double perovskite Ba2ZnWO6 by HSE => calculated bandgap 4.51 eV
TiIrZn2(110) slab (space group F-43m, No. 216), film 10.8 angstroms in thickness by r2SCAN+SOC => calculated bandgap 0.00 eV
Sr4As2ClBr (space group P2/m), P2/m order with 46% unlike pairs by r²SCAN => calculated bandgap 1.70 eV
monoclinic BaBiO3 (space group C2/m, No. 12) by r²SCAN => calculated bandgap 0.26 eV
Tl2BaTe2 (space group R-3m, No. 166) by HSE06+D3 => calculated bandgap 0.86 eV
ordered Ga0.4Al0.6N (space group R3m, No. 160), under biaxial strain of -2.4% in the (0001) plane by r²SCAN => calculated bandgap 3.47 eV; vs observed: Ga0.4Al0.6N (alloy, P63mc): band gap 5.0 eV (film, 10 K, band-edge photoluminescence peak)
In3BN4 (space group P-43m), at 3 GPa by HSE => calculated bandgap 0.86 eV
HfCoNiIn (space group F-43m, No. 216) by r²SCAN => calculated bandgap 0.00 eV
K5EuTaP4 (space group Cc, No. 9) by HSE => calculated bandgap 1.75 eV
La6AgIn5, (010)-oriented film, thickness ≈ 8 Å, indexed as {110} in the underlying cubic cell, Sn substituted for the outermost In by GGA-PBEsol => calculated bandgap 0.00 eV
TiAg2 (space group P4/nmm, No. 129) by r²SCAN => calculated bandgap 0.00 eV
K6U5V2O23 (space group P21/c, No. 14) by HSE => calculated bandgap 3.78 eV
Ag2PbO2 (space group C2/c, No. 15) by LDA => calculated bandgap 1.20 eV
Hf6Fe5Co (space group Immm, No. 71) by WC => calculated bandgap 0.00 eV
ordered Cd0.75Zn0.25S (space group I-42m, No. 121) by DD-RSH-CAM with spin-orbit coupling => calculated bandgap 2.89 eV
Sn7SSe5Te (space group R3m), on the lattice of Ge7SSe5Te by HSE => calculated bandgap 0.00 eV